| compound | symmetry | theory | remark | bulk modulus [GPa] | experiment |
|---|---|---|---|---|---|
| CdO | P42/mnm | r²SCAN | - | 91 | CdO (monteponite, Fm-3m): bulk modulus = 148 GPa (isothermal) |
| cuspidine-type Sr4Si2O7F2 | - | r²SCAN | - | 79 | - |
| orthorhombic trinickel boride | Pnma | r²SCAN | - | 251 | - |
| hexagonal YScIn | P6_3/mmc | r²SCAN+rVV10 | - | 64 | - |
| Ni3V2O8 | Cmce | PBE+D3 | D3 may have made this false | 142 | bulk modulus = 139 GPa (kagome staircase, orthorhombic, 298 K, third-order Birch-Murnaghan fit, hydrostatic data up to 7.6 GPa, synchrotron powder XRD) |
| orthorhombic Nb3RuPtB4 | Pmmn | GGA-PBEsol | - | 290 | - |
| cubic NaAc3GeTe3 | I4_132 | r²SCAN+rVV10 | - | 41 | - |
| Al6P2AsSb3 | P3m1 | SevenNet-l3i5 (machine-learned potential) | - | 57 | - |
| hexagonal Sc3Zr3IrSb2 | P-62m | GGA-PBEsol | - | 101 | - |
| layered perovskite Sr2VO4 | - | r²SCAN | - | 148 | bulk modulus = 135 GPa (powder, Vinet fit) |
| BaRhO6I | P312 | MACE-MPA-0+D3(BJ) (machine-learned potential) | - | 82 | - |
| Ba2Pd2In | C2/c | r²SCAN | - | 46 | - |
| tetragonal BaSrPtGaO2 | P4/nmm | r²SCAN | - | 89 | - |
| monoclinic Pt3HfO8 | P2/m | r²SCAN | - | 135 | - |
| rhombohedral barium manganate(V) | R-3m | r²SCAN+U | - | 79 | - |
| monoclinic KNiAl2(PO4)3·2H2O | C2/c | r²SCAN+U | - | 85 | - |
| hexagonal LiBaSb | P6_3/mmc | r²SCAN | - | 32 | - |
| monoclinic Sr3CoIrO6 | C2/c | r²SCAN+U | - | 118 | - |
| monoclinic SrTiGeO5 | C2/c | r²SCAN | - | 126 | - |
| orthorhombic Nb6GaC4 | Cmcm | r²SCAN | - | 239 | - |
| Y2NiCu | Amm2 | r²SCAN | - | 76 | - |
| tetragonal Ca3ScPt4 | P4/mmm | r²SCAN | - | 88 | - |
| tetragonal LaMgIn2 | P4/mmm | r²SCAN | - | 52 | - |
| trigonal scandium tellurate | P321 | r²SCAN | - | 168 | - |